Calculated properties

Ca5Ag4 (C2/m); r²SCAN; G: 11.7 GPa; Young's modulus E: 31.2 GPa; Poisson's ratio ν: 0.34; ρ: 4.06 g/cc; bulk modulus: 31.5 GPa; universal anisotropy index (5G_V/G<sub>R</sub> + K<sub>V</sub>/K<sub>R</sub> − 6): 2.9
francium lithium hydride (FrLi<sub>2</sub>H<sub>3</sub>) (Cmcm, no. 63); r²SCAN; atomic volume: 19.0 A^3/atom
Sr2Pd3AsP2 (Immm); r²SCAN; DOS(E<sub>F</sub>): 0.30 per eV per atom
cubanite (CuFe<sub>2</sub>S<sub>3</sub>); rev-vdW-DF2; spin moment of iron: 2.60 μ_B [measured: ordered moment 3.2 μB (orthorhombic cubanite, single crystal, for Fe, neutron diffraction)]
IrLa<sub>4</sub>SeTe<sub>2</sub> (P2/m, no. 10); r2SCAN+rVV10; C<sub>44</sub>: 44.5 GPa; C<sub>55</sub>: 24.8 GPa; C<sub>66</sub>: 28.8 GPa; C<sub>15</sub>: -0.7 GPa; C<sub>25</sub>: 8.2 GPa; C<sub>35</sub>: 0.3 GPa
Cu-Au-Zn compound Cu<sub>2</sub>Au<sub>3</sub>Zn<sub>4</sub> (C2/m, no. 12); r²SCAN; imaginary part of the interband dielectric function at 3 eV: 9.0; imaginary part of the interband dielectric function at 5 eV: 5.0
TeSe2 (R-3m), holes; HSE06 + SOC; S (900 K, doping 1e+18 cm⁻³): -53 μV/K; S (900 K, doping 1e+19 cm⁻³): 88 μV/K; S (900 K, doping 1e+20 cm⁻³): 279 μV/K; S (900 K, doping 1e+21 cm⁻³): 117 μV/K
lanthanum bismuth oxide (La<sub>2</sub>Bi<sub>4</sub>O<sub>9</sub>) (P-3c1, no. 165); r²SCAN (remark: has imaginary modes; without LO-TO splitting); ω<sub>max</sub>(Γ): 587 1/cm
Si(001)/ZrSi interface, with interfacial In; r2SCAN with HSE06 band edges (remark: this method failed its lab check); n-type Schottky barrier: 0.52 eV; p-type Schottky barrier: 0.60 eV
Cs<sub>2</sub>Mg<sub>2</sub>O<sub>12</sub>S<sub>3</sub> (P2<sub>1</sub>3, no. 198); HSE06 (remark: without LO-TO splitting); ω<sub>max</sub>(Γ): 1244 1/cm
calcium aluminum selenide (CaAl<sub>2</sub>Se<sub>4</sub>) (P4/nbm, no. 125); r2SCAN+rVV10; distance to the convex hull: 8 meV atom⁻¹; cohesive energy E<sub>c</sub>: 4.32 eV per atom; ρ: 3.92 g/cc
calcium gold nitride (Ca<sub>6</sub>Au<sub>3</sub>N) (P2<sub>1</sub>/c, no. 14); r²SCAN; atomic volume: 25.9 A^3/atom
TiO<sub>2</sub>(100) [P4<sub>2</sub>/mnm] grown on trigonal SiO<sub>2</sub>(01-11); r2SCAN+rVV10 with HSE06 band edges; band offset VBM(TiO<sub>2</sub>) − VBM(SiO<sub>2</sub>): 1.14 eV; band offset CBM(TiO<sub>2</sub>) − CBM(SiO<sub>2</sub>): -3.35 eV
Ga<sub>2</sub>S<sub>3</sub>SeZn (P1, no. 1), positive charge carriers (holes); r2SCAN + SOC; largest ratio of power factor to scattering time at room temperature: 15 ×10¹⁰ W/(m K² s); largest ratio of power factor to scattering time at 600 K: 43 ×10¹⁰ W/(m K² s); largest ratio of power factor to scattering time at 900 K: 63 ×10¹⁰ W/(m K² s)
C<sub>12</sub>H<sub>12</sub>CuN<sub>10</sub>O<sub>2</sub> (P2<sub>1</sub>/c, no. 14); r2SCAN+rVV10; m<sub>h</sub>* (∥ b): 21 m₀; m<sub>h</sub>* (7° from a): 33 m₀
SrCoGe2O6 (C2/c); r2SCAN+U; bulk modulus B: 109 GPa
HgSe<sub>4</sub>SiTl<sub>2</sub> (I-42m, no. 121), neutral thallium vacancy, 32-atom cell, from the pure elements; r2SCAN+SOC (remark: doubtful: it includes the strain energy of another functional's geometry); defect formation enthalpy ΔH<sub>f</sub>: 1.34 eV
GeO<sub>6</sub>Ti<sub>2</sub> (P4<sub>2</sub>/mnm, no. 136); r²SCAN; ρ: 4.85 g/cc
thallium cobalt fluoride (Tl<sub>2</sub>CoF<sub>6</sub>) (F-43m, no. 216); r²SCAN; atomic volume: 16.5 A^3/atom
Ti2Cr3 (I4/mmm); RPA@r2SCAN; formation energy from the elements: 0.06 eV per atom
Sr-In-Ga compound Sr<sub>2</sub>In<sub>3</sub>Ga<sub>5</sub> (P-4m2, no. 115); r²SCAN; L* (CIELAB colour): 81; CIE 1976 a* coordinate: 3; CIELAB b*: -3; CIELAB chroma: 4
Ti-Pt-Ga compound Ti<sub>3</sub>Pt<sub>2</sub>Ga<sub>3</sub> (P-62m, no. 189); r²SCAN; size of the Ga NMR quadrupolar coupling C<sub>Q</sub>: 30.2 MHz; frequency of the uppermost Ga NQR line: 15.8 MHz
iron cobalt silicide (Fe<sub>2</sub>CoSi) (Immm, no. 71); r²SCAN; L* (CIELAB colour): 76; CIE 1976 a* coordinate: 0.00; CIELAB b*: 2; CIELAB chroma: 2
CsO<sub>7</sub>P<sub>2</sub>Rb<sub>3</sub> (C2/m, no. 12); r²SCAN; energy offset between the first and second valence bands: 0.03 eV